DFT results

* Tl₂CrFCl₃ (Immm): DFT-PBEsol (remark: doubtful: it relaxed to a cell whose proportions differ from the given one's by over 8%) density of states within about 0.2 eV of the Fermi energy 0.226 states/eV per atom, spin polarization ratio near the Fermi energy 91.45 %, largest local magnetic moment (spin contribution) 3.212 μB
* Ti₂TaMo₃ (Cmmm): DFT-PBEsol frequency of the lowest Γ-point optical mode (negative values denote imaginary frequencies) 121.2 cm-1
* ordered Mg₀.₂₅Cd₀.₂₅Zn₀.₅Se (I4̄2m): r²SCAN+rVV10 and r²SCAN single-crystal elastic constant C11 74.6 GPa, single-crystal elastic constant C12 50.9 GPa, single-crystal elastic constant C13 51.2 GPa, single-crystal elastic constant C33 80.1 GPa, single-crystal elastic constant C44 28.7 GPa, single-crystal elastic constant C66 31.7 GPa
* TaVW4 (P4/mmm): DFT-r2SCAN unit-cell edge length a 3.155 Å, c-axis lattice parameter 9.476 Å, calculated density 17.03 g/cc, mean distance to the closest neighbouring atom 2.721 Å, closest atom–atom distance 2.702 Å
* BaLa2O2 (I4/mmm): DFT (LDA) E_form -2.4 eV per atom
* tetragonal KHF₂, Sr_K, growth conditions most conducive to defect formation: r²SCAN with HSE06 band edges defect formation energy at mid-gap 0.36 eV
* YbIn₂ (P6₃/mmc): DFT-r2SCAN ħω_p 2.4 eV, root-mean-square Fermi velocity 0.46 ×10⁶ m/s, total density of states at EF (spin up + spin down) 0.28 per eV per atom, electron-phonon interaction constant λel-ph 0.09, electron–phonon transport coupling constant λtr 0.10, phonon energy ħω where cumulative λtr(ω) reaches λtr/2 9.6 meV
* Nb₄WSi₃ (I4/mcm): G0W0 from r²SCAN inelastic lifetime τ of 2 eV electrons in the G0W0 approximation 7.4 fs, electron λ_inel (2 eV, G₀W₀) 2.1 nm, electron λ_inel (5 eV, G₀W₀) 0.6 nm, τh at 2 eV (G₀W₀) 7.0 fs, hot-hole inelastic mean free path λh at 2 eV from one-shot GW 1.4 nm
* BaPtSn₂Ge (I4mm): DFT-r2SCAN electric field gradient Vzz at Ge -7.88 ×10²¹ V/m², quadrupole asymmetry parameter for germanium 0.00, magnitude of e²qQ/h at the Ge site 37.3 MHz, maximum germanium nuclear quadrupole resonance (NQR) frequency 6.22 MHz
* Ba4P2O (Cmce), electrons: r²SCAN + SOC Seebeck coefficient S at T = 900 K and doping concentration 1e+18 cm⁻³ -562 μV K⁻¹, Seebeck coefficient S at T = 900 K and doping concentration 1e+19 cm⁻³ -368 μV K⁻¹, Seebeck coefficient S at T = 900 K and doping concentration 1e+20 cm⁻³ -184 μV K⁻¹, Seebeck coefficient S at T = 900 K and doping concentration 1e+21 cm⁻³ -80 μV K⁻¹
* RbLi₂(BH₄)₃ (P6₂22), conduction-band electrons: r²SCAN + SOC (PF/τ)_max (300 K) 3.0 ×10¹⁰ W/(m K² s), (PF/τ)_max (600 K) 6.8 ×10¹⁰ W/(m K² s), (PF/τ)_max (900 K) 9.5 ×10¹⁰ W/(m K² s)
* Si₂BP (P4̄m2), (100)-oriented surface: DFT-r2SCAN γ_surf 1.8 J/m2
* NaCaAsO4 (Pnma), at 600 K: DFT-r2SCAN phonon thermal conductivity along the a axis 1.8 W m⁻¹ K⁻¹, κL along b 2.2 W m⁻¹ K⁻¹, lattice thermal conductivity along the c axis 2.0 W m⁻¹ K⁻¹
* BaZrO₃ (I4/mcm): DFT-r2SCAN (remark: without LO-TO splitting) top zone-centre optical mode 799 cm-1; vs experiment: BaZrO3 (cubic perovskite, Pm-3m): highest zone-centre phonon 520 cm⁻¹ (ceramic, IR spectroscopy)
* Cu2HgSnTe2S2 (C2): r²SCAN+rVV10 calculated density 6.33 g/cc, ΔE vs. competing phases 53 meV atom⁻¹, cohesive energy of the solid 3.21 eV per atom
* YPd₅Te (P4/mmm), Yᵢ[0], cell size N_atoms = 28: r²SCAN+SOC density of states within about 0.4 eV of the Fermi energy 0.342 states/eV per atom